Simulation summary

At the r2SCAN meta-GGA level, sodalite (Na<sub>4</sub>Al<sub>3</sub>Si<sub>3</sub>O<sub>12</sub>Cl) shows a stiffness matrix element C<sub>11</sub> of 91.7 GPa, a stiffness matrix element C<sub>12</sub> of 42.9 GPa and a stiffness matrix element C<sub>44</sub> of 35.6 GPa.

According to HSE06 hybrid DFT, Ba2YTaO6 (Fm-3m) has a calculated band gap of 4.98 eV. Experimentally, Ba2YTaO6 (Fm-3m) has a band gap of 4.6 eV (powder, diffuse reflectance).

At the r2SCAN meta-GGA level, Li<sub>2</sub>PtO<sub>2</sub> (Immm) shows an E<sub>form</sub> of -1.47 eV per atom.

At the r2SCAN with spin–orbit coupling level, electrons in TiGe2O6 (C2/c) shows a thermopower S with 1e+18 carriers/cm³ at 900 K of -837 μV K⁻¹, a thermopower S with 1e+19 carriers/cm³ at 900 K of -639 μV K⁻¹, a thermopower S with 1e+20 carriers/cm³ at 900 K of -441 μV K⁻¹ and a thermopower S with 1e+21 carriers/cm³ at 900 K of -247 μV K⁻¹.

According to r2SCAN shifted to the HSE06 gap with spin–orbit coupling, Li2PoO3 (Cmme) has a photon energy hν at the 1 per micron onset of direct absorption of 3.97 eV, a calculated optical absorption onset relative to E<sub>g</sub> of 0.05 eV, a photon energy hν at the 10 per micron onset of direct absorption of 4.24 eV, a direct absorption coefficient at 589 nm of 0.00 per μm and an ideal solar cell efficiency for a 0.5 μm thick absorber with direct absorption only of 0.0 %.

At the r2SCAN with HSE06 band edges level, a Ni substitutional on Sn in Zn<sub>2</sub>Sn<sub>2</sub>AsP<sub>3</sub> (C2) (growth conditions most conducive to defect formation) (remark: further charges may be stable) shows a defect formation energy ΔH<sub>D</sub>,q (q = +2, E<sub>F</sub> = E<sub>V</sub>) of 2.26 eV, a defect formation energy ΔH<sub>D</sub>,q (q = -1, E<sub>F</sub> = E<sub>V</sub>) of 2.34 eV, a defect formation energy ΔH<sub>D</sub>,q (q = -2, E<sub>F</sub> = E<sub>V</sub>) of 3.32 eV and a defect formation energy ΔH<sub>D</sub>,q (q = -3, E<sub>F</sub> = E<sub>V</sub>) of 5.04 eV.

At the r2SCAN meta-GGA level, Sc<sub>8</sub>Ag<sub>2</sub>Sn (C2/m) shows a stiffness matrix element C<sub>11</sub> of 110 GPa, a stiffness matrix element C<sub>12</sub> of 42.5 GPa, a stiffness matrix element C<sub>13</sub> of 46.9 GPa, a stiffness matrix element C<sub>22</sub> of 105 GPa, a stiffness matrix element C<sub>23</sub> of 44.5 GPa and a stiffness matrix element C<sub>33</sub> of 132 GPa.

At the HSE06 hybrid DFT level, SrCdSbBr (R-3m) shows a calculated minimum vertical gap between the valence and conduction bands of 1.01 eV, a calculated band gap with SOC of 0.77 eV and a calculated direct gap E<sub>g</sub>,dir with spin-orbit coupling included of 0.79 eV.

At the r2SCAN meta-GGA level, LaMgAg4In2 (R-3m) shows an interband ε<sub>2</sub> at 3 eV of 12 and an interband ε<sub>2</sub> at 5 eV of 4.7.

According to HSE06+D3, SiH4 (C2/c) has a calculated minimum direct energy gap of 7.979 eV and a median photon energy hν for optical transitions of 10.05 eV.

According to HSE06 hybrid DFT, CsGdTeS (P-6m2) has a calculated minimum vertical gap between the valence and conduction bands of 1.92 eV and a calculated band gap with SOC of 1.70 eV.

According to r2SCAN meta-GGA, TiCo<sub>2</sub>Ni<sub>6</sub> (C2/m) has an average volume per atom of 11.1 A^3/atom.

At the r2SCAN+rVV10 level, 1L-Mo<sub>0.25</sub>W<sub>0.75</sub>S<sub>2</sub>/1L-MoSe<sub>2</sub> shows an interlayer binding energy of 17.6 meV/Å², a vdW gap width of 3.48 Å and an interface dipole potential step of 0.00705 eV.

According to r2SCAN+rVV10 with HSE06 band edges, Bi vacancy in BiSbTe3 (R3m) (in the growth that favours it most) (remark: further charges may be stable) has a formation energy (E<sub>F</sub> = E<sub>g</sub>/2) of 0.25 eV.

At the r2SCAN meta-GGA level, Sr<sub>4</sub>Cu<sub>3</sub>Mn<sub>2</sub>O<sub>4</sub>S<sub>4</sub> (Ibam) shows a n(Cu 3d) per atom summed over filled states of 9.8, an E<sub>F</sub>-referenced center of mass of the occupied Cu 3d partial DOS of -2.40 eV, a n(Mn 3d) per atom summed over filled states of 5.1, an E<sub>F</sub>-referenced center of mass of the occupied Mn 3d partial DOS of -3.75 eV, a n(O 2p) per atom summed over filled states of 5.2 and an E<sub>F</sub>-referenced center of mass of the occupied O 2p partial DOS of -4.50 eV.

According to r2SCAN meta-GGA, KNaNbOF<sub>5</sub> (P4/nmm) has a mean Bader charge on potassium atoms of 0.91 e, a mean Bader charge on sodium atoms of 0.91 e, a mean Bader charge on niobium atoms of 2.98 e, a mean Bader charge on oxygen atoms of -1.00 e and a mean Bader charge on fluorine atoms of -0.76 e.